According to HSE06 hybrid DFT, AgN4Zr6 (space group Cmcm, #63) has a computed E_g of 0.0 eV.
At the r2SCAN with HSE06's shift level, amorphous Ge15Te55S24Se6 (remark: a learned potential made the glass; this method failed a lab check: Tauc gap, between like materials) shows a computed Tauc-plot optical bandgap of 0.888 eV.
At the r2SCAN+SOC level, PSY (space group Pnma, #62) (remark: The undoped crystal's own electrons and holes change the coefficient by 10 μV/K or more up to 10¹⁹ per cm³ at 600 K and up to 10²⁰ at 900 K, and the second set's often at heavier doping and lower temperature too. Those values, of which some even have their sign reversed, hang on the gap, and on giving electrons and holes the same relaxation time. r2SCAN usually makes a gap too narrow. HSE06 gives these bands a gap of 0.89 eV) shows a σ_c/τ (undoped, 300 K) of 4.1e-05 ×10¹⁸ per Ω m s, a σ_c/τ (undoped, 600 K) of 0.012 ×10¹⁸ per Ω m s and a σ_c/τ (undoped, 900 K) of 0.095 ×10¹⁸ per Ω m s.
According to r2SCAN+rVV10, tetragonal Ca4Bi2O(001) covered by cubic Au(100) has a shortest interatomic distance across the interface of 2.74 Å and an interface dipole of 1.87 eV.
At the MACE-MPA-0 (machine-learned potential) level, RhRu (space group P-3m1, #164) shows a cell volume per atom of 14 A^3/atom.
According to r2SCAN meta-GGA, Ag2BaGaSn (space group P4/nmm, #129) has a σ_abs/V for a small spherical nanoparticle in water at λ = 400–700 nm of 24 μm²/μm³ and a σ_abs/V for a small spherical nanoparticle in water at λ = 700–1350 nm of 5.0 μm²/μm³.
At the r2SCAN with HSE06 band edges level, C vacancy in CaB2C2 (space group I4/mcm) (in the growth that favours it most) (remark: further charges may be stable) shows an energy of formation for net charge +4 with the electron chemical potential at the VBM of 0.66 eV, an energy of formation for net charge +3 with the electron chemical potential at the VBM of 0.70 eV and an energy of formation for net charge +2 with the electron chemical potential at the VBM of 0.63 eV.
At the r2SCAN+rVV10 level, chalcopyrite MgSnAs2 (space group I-42d) shows a ratio of bulk to shear moduli (K/G) of 2.24, a longitudinal speed of sound of 4.44 km/s, a S-wave velocity V_S of 2.35 km/s, an average speed of sound of 2.63 km/s, a θ_D of 259 K and a minimal lattice thermal conductivity (k_min) of 0.56 W m-1 K-1.
According to r2SCAN+rVV10, Pb2Se6Tl2U (space group C2/m, #12) has a cell volume per atom of 32 A^3/atom.
At the r2SCAN meta-GGA level, Am3GaO6 (space group Cmc21, #36) shows a minimum gallium–oxygen bond distance d_min of 1.83 Å and a minimum americium–oxygen bond distance d_min of 2.26 Å.
According to r2SCAN+rVV10, C18H12Br2MnN6 (space group P-1) has a mean-field ordering temperature of 6.2 K, a paramagnetic Curie temperature θ_p of -6.4 K, a width of the magnon spectrum of 0.24 meV and a speed of the fastest magnons of 0.18 km/s.
According to r2SCAN meta-GGA, BaCuF6 (space group R-3m, #166) has a magnitude of the Cu quadrupole coupling constant of 1.87 MHz, a highest-frequency Cu NQR line of 0.936 MHz, an electric field gradient V_zz at F of 22.2 ×10²¹ V/m² and a quadrupole asymmetry parameter for fluorine of 0.17.
According to r2SCAN+rVV10, rhombohedral Bi2Se3(0001) covered by rhombohedral Sb(0001) has a shortest interatomic distance across the interface of 3.57 Å and an interface dipole of -0.67 eV.
At the linear response in LDA level, HfN5Zr4 (space group I4/m, #87) shows a maximum Stoner factor of 0.32.
According to r2SCAN meta-GGA, tin(IV) oxide (space group Pbca, #61) (+0.5% equibiaxial strain in (001)) has a cell volume per atom of 11 A^3/atom. In experiments on unstrained SnO2 (P42/mnm), the volume is 11.92 Å³/atom (diffraction).
According to r2SCAN meta-GGA, a neutral Ga vacancy in Ag3Ga2AlSe6 (space group I-4) (site 2d at 0 0.5 0.75, Ga-rich) has a defect formation energy without geometry optimisation of 4.36 eV and a change in net magnetic moment of 1 μB.
According to r2SCAN meta-GGA, Cu2CdSiSTe3 (space group Cm) has a min. optical phonon freq. at Γ (imag. as negative) of 47.88 cm^-1.
According to r2SCAN meta-GGA, CuGe2Mg2Ni (space group Ibam, #72) has a bulk resistivity times mean free path along the axis where the product is largest of 16.3 ×10⁻¹⁶ Ω m².
According to r2SCAN+rVV10, C9H10N2S (space group P-1, #2) has an elastic constant C11 of 25.1 GPa, an elastic constant C12 of 9.3 GPa, an elastic constant C13 of 7.6 GPa, an elastic constant C22 of 17.9 GPa, an elastic constant C23 of 7.0 GPa and an elastic constant C33 of 35.8 GPa.
At the r2SCAN+rVV10 level, Se3V (space group P21/m, #11) shows a V 3d projected DOS at the Fermi level (states/eV per V atom) of 0.76 and a Se 4p projected DOS at the Fermi level (states/eV per Se atom) of 0.21.
At the MACE-MPA-0 (machine-learned potential) level, W3NbSi8 (space group Cmmm) shows an incompressibility of 274 GPa.
At the r2SCAN meta-GGA level, AuO16P3Y4 (space group P1, #1) shows a net spin moment of 0.0 Bohr magnetons per atom.
According to GFN1-xTB (tight binding), Ga2Al2As3Sb (space group Cmm2) has a Debye temperature Θ_D from the average sound velocity of 254.9 K.
At the r2SCAN meta-GGA level, Be14CoLiPd2 (space group P3m1, #156) shows a net spin moment of 0.0 Bohr magnetons per atom.